Task: estimate the r²SCAN+rVV10 result for C22H14Br2F4N6O2Zn (space group No. 5).
Answer: m_h* (∥ b) 5.1 m₀ and hole effective mass at 2° from the a axis 28 m₀

Q: What does PBEsol give for the (100) surface of Hf2Zr3Rh3 (space group Immm) (8.5 Å film)?
A: The mean nearest-neighbor separation is 2.619 Å, the geometric slab thickness excluding atomic radii is 6.801 Å and the minimum atomic pair distance r_min is 2.523 Å.

Task: estimate the HSE06 result for NbVMo4 (space group No. 65).
Answer: min. optical phonon freq. at Γ (imag. as negative) 194.0 cm^-1

Q: What does Boltzmann equation in r²SCAN+U give for BiMnGaO5 (space group No. 55) (temperature: 300) (remark: without scattering by spins)?
A: The isotropically averaged lattice contribution to the thermal conductivity at 300 K (DFT+U, r2SCAN functional) is 4.07 W/m-K, the lattice thermal conductivity along the least conductive direction at 300 K (BTE, r2SCAN+U) is 3.80 W/m-K and the κ_L,max/κ_L,min at 300 K from the r²SCAN+U phonon BTE is 1.19.

Q: What does r²SCAN+rVV10 give for Bi5Se8 (space group No. 216) (remark: the magnetic order is undecided)?
A: The max. atomic moment is 0.08 μ_B, the volume magnetization μ_0M is 0.02 T and the absolute value of the spin polarization at E_F is 24 %.

Task: estimate the HSE06 + spin-orbit coupling result for NbNiAs (space group No. 62).
Answer: Seebeck coefficient S of the undoped material at 300 K 12 μV/K, Seebeck coefficient S of the undoped material at 600 K 9 μV/K and Seebeck coefficient S of the undoped material at 900 K 3 μV/K

Task: estimate the r2SCAN result for Y4PdSe2S (space group No. 10).
Answer: NN Y–Pd separation 2.78 Å, NN Y–S separation 2.80 Å and NN Y–Se separation 2.92 Å

Task: estimate the SevenNet-l3i5 (machine-learned potential) result for ScCuAlSn (space group No. 47).
Answer: min. optical phonon freq. at Γ (imag. as negative) -64.30 cm^-1

Q: What does r²SCAN+rVV10 give for amorphous Ta52Ba19Ti17Nb12 oxide (remark: a learned potential made the glass)?
A: The average BEC of Ba is 2.92 e, the average BEC of Nb is 5.61 e, the average BEC of O is -2.39 e, the average BEC of Ta is 5.99 e and the average BEC of Ti is 4.97 e.

Task: estimate the r2SCAN result for an interstitial sulfur atom in Ti2NbGe2 (space group No. 127).
Answer: binding energy for single-S insertion 0.87 eV, relaxation volume Ω_rel of an interstitial sulfur atom 15.5 Å3 and net spin moment change of the simulation cell after inserting one sulfur atom 0.00 μ_B

Q: What does r2SCAN give for Sc2SiS (space group No. 166) (at 600 K) (remark: metallic, and in good metals electrons carry most of the heat; the lattice part leaves out scattering by electrons, so may be too high)?
A: The κ_L is 7.0 W/m-K, the lattice thermal conductivity without isotope scattering is 7.1 W/m-K, the lattice contribution to the thermal conductivity with 100 nm grains is 6.1 W/m-K, the lattice thermal diffusivity α_L is 3.4 mm²/s, the volumetric heat capacity at constant volume is 2.10 MJ/(m³ K) and the anharmonic phonon line width in % of frequency (heat-capacity-weighted average) is 1.7.

Task: estimate the HSE12 result for Sc3InN4 (space group Pmmm) (+2.4% biaxial strain in the (010) plane, other dimensions held).
Answer: calculated min. direct gap 2.159 eV

Q: What does r²SCAN+D3(BJ) give for C6H6N2O2 (space group No. 33) (at 4 GPa)?
A: The atomic volume is 7.7 Å3/atom.
Experimentally, C6H6N2O2 (Pna21) at ambient pressure has a volume of 9.22 Å³/atom (100 K, diffraction).

Q: What does r2SCAN give for LiMgScF6 (space group No. 102)?
A: The magnitude of C_Q(Mg) is 2.89 MHz, the highest NQR transition frequency for Mg is 0.848 MHz, the zz component of the Sc electric-field-gradient tensor in its principal axis system is 2.17 ×10²¹ V/m², the EFG asymmetry parameter η at the Sc site is 0.76, the magnitude of C_Q(Sc) is 11.6 MHz and the highest NQR transition frequency for Sc is 2.33 MHz.

Task: estimate the r²SCAN+rVV10 shifted to the HSE06 gap result for Ba4SrS5 (space group Immm).
Answer: refractive index in the long-wavelength limit 2.10, high-frequency dielectric constant 4.40, index of refraction n for 589 nm light 2.19, long-wavelength Δn 0.001, birefringence Δn at 589 nm 0.002 and Abbe's number 15

Q: What does r2SCAN give for TmRhGe (space group Pnma)?
A: The zz component of the Rh electric-field-gradient tensor in its principal axis system is 5.36 ×10²¹ V/m², the EFG asymmetry parameter η at the Rh site is 0.52, the zz component of the Ge electric-field-gradient tensor in its principal axis system is 3.77 ×10²¹ V/m², the EFG asymmetry parameter η at the Ge site is 0.54, the magnitude of C_Q(Ge) is 17.9 MHz and the highest NQR transition frequency for Ge is 2.90 MHz.

Task: estimate the r²SCAN+rVV10 result for C10H8Cl2N8Zn (space group Cc).
Answer: out-of-plane (⊥ ab) electron effective mass m* 7.2 m₀, b-axis electron effective mass 8.0 m₀ and electron mass parallel to the a-axis 19 m₀

Q: What does r²SCAN+SOC give for Ta3Mo2Rh (010) (space group No. 65) (20.1 Å film)?
A: The density of states within about 0.2 eV of the Fermi energy is 0.644 states/eV per atom.

Q: What does HSE06 + spin-orbit coupling give for holes in LiInRh4O8 (space group No. 216)?
A: The 300 K Seebeck coefficient when doped to 1e+18 carriers per cubic centimeter is 763 μV/K, the 300 K Seebeck coefficient when doped to 1e+19 carriers per cubic centimeter is 564 μV/K, the 300 K Seebeck coefficient when doped to 1e+20 carriers per cubic centimeter is 367 μV/K and the 300 K Seebeck coefficient when doped to 1e+21 carriers per cubic centimeter is 181 μV/K.

Task: estimate the r2SCAN result for W3GaAl3Ge2 (space group C2).
Answer: interband contribution to ε_2 at 3 eV 14 and interband contribution to ε_2 at 5 eV 18

Task: estimate the r2SCAN result for Ba2CuGe3 (space group Fmmm).
Answer: real part of the dielectric constant at a wavelength of 633 nm 6.6 and ε_2 at 633 nm 15

Q: What does r²SCAN+rVV10 shifted to the HSE06 gap give for ZnF2 (space group No. 64)?
A: The direct absorption onset at α = 1 μm⁻¹ is 7.27 eV, the calculated absorption onset relative to the band gap is 0.74 eV, the direct absorption onset at α = 10 μm⁻¹ is 8.35 eV, the direct-transition absorption coefficient α(589 nm) is 0.00 per μm and the η_max of an ideal 0.5 μm thick solar cell (direct transitions only) is 0.0 %.

Q: What does PBE0 give for the lithium-hydrogen pair (Li(Be)–H(i)) in bromellite (BeO)?
A: The binding energy for Li(Be)^0 + H(i)^+1 → (Li(Be)–H(i))^+1 (energy released on pairing) is 0.41 eV, the binding energy for Li(Be)^-1 + H(i)^+1 → (Li(Be)–H(i))^0 (energy released on pairing) is 1.17 eV and the binding energy for Li(Be)^-1 + H(i)^-1 → (Li(Be)–H(i))^-2 (energy released on pairing) is -0.44 eV.

Q: What does r2SCAN give for Ti5NbC5 (space group C2/m)?
A: The modulus of elasticity in shear is 167 GPa and the Young's modulus E is 406 GPa.

Task: estimate the r2SCAN result for Ca3Si2O7 (space group P21/c).
Answer: fraction of the positive contribution to thermal expansion canceled by modes with negative Grüneisen parameters at 300 K (r2SCAN) 0.00 %, direction-averaged CLTE at 300 K (full QHA with r2SCAN) 11.4 ppm/K and Young's modulus times the square of the r2SCAN mean linear thermal expansion coefficient at 300 K 14.3 J/(m³ K²)

Q: What does PBEsol give for LaZnAs2 (100) (space group No. 129) (4.1 Å film) (remark: doubtful)?
A: The density of states within about 0.2 eV of the Fermi energy is 0.603 states/eV per atom.

Task: estimate the r²SCAN+U result for CaFe2Si4O12 (space group No. 5).
Answer: volume dependence of the magnetic moment, ∂ln m/∂ln V 0.06 and bulk modulus 118 GPa

Q: What does r2SCAN give for La3Ga2Si4 (space group No. 12)?
A: The nearest-neighbour Si–Si distance is 2.36 Å, the NN Ga–Si separation is 2.43 Å and the NN La–Si separation is 3.14 Å.

Task: estimate the r2SCAN result for SrTaGe3 (space group No. 194).
Answer: zz component of the Sr electric-field-gradient tensor in its principal axis system 1.08 ×10²¹ V/m², EFG asymmetry parameter η at the Sr site 0.00, magnitude of C_Q(Sr) 7.99 MHz, highest NQR transition frequency for Sr 1.33 MHz, zz component of the Ta electric-field-gradient tensor in its principal axis system -18.1 ×10²¹ V/m² and EFG asymmetry parameter η at the Ta site 0.00

Q: What does r²SCAN+rVV10 with HSE06 band edges give for interstitial Ta in ZnTe (space group F-43m)?
A: The 300 K emission peak width (FWHM) for capture of a VBM hole by the +1 charge state is 0.27 eV.

Q: What does r²SCAN + spin-orbit coupling give for wurtzite-stannite Cu2HgGeS4 (remark: The undoped crystal's own electrons and holes change the coefficient by 10 μV/K or more up to 10¹⁹ per cm³ at 600 K and up to 10²⁰ at 900 K, and the second set's often at heavier doping and lower temperature too. Those values, of which some even have their sign reversed, hang on the gap, and on giving electrons and holes the same relaxation time. r2SCAN usually makes a gap too narrow. HSE06 gives these bands a gap of 1.18 eV)?
A: The σ_a/τ (undoped, 300 K) is 0.0018 ×10¹⁸ per Ω m s, the σ_a/τ (undoped, 600 K) is 0.15 ×10¹⁸ per Ω m s, the σ_a/τ (undoped, 900 K) is 0.80 ×10¹⁸ per Ω m s, the undoped electrical conductivity over relaxation time along the b axis at 300 K is 0.0016 ×10¹⁸ per Ω m s, the undoped electrical conductivity over relaxation time along the b axis at 600 K is 0.13 ×10¹⁸ per Ω m s and the undoped electrical conductivity over relaxation time along the b axis at 900 K is 0.67 ×10¹⁸ per Ω m s.

Q: What does r2SCAN give for Ba2ZnSn3 (space group No. 25)?
A: The electron occupation of the 5p subshell per barium atom is 6.0, the barium 5p band centre (filled states only, Fermi level at zero) is -14.13 eV, the electron occupation of the 3d subshell per zinc atom is 10, the zinc 3d band centre (filled states only, Fermi level at zero) is -7.83 eV, the electron occupation of the 5s subshell per tin atom is 1.6 and the tin 5s band centre (filled states only, Fermi level at zero) is -7.72 eV.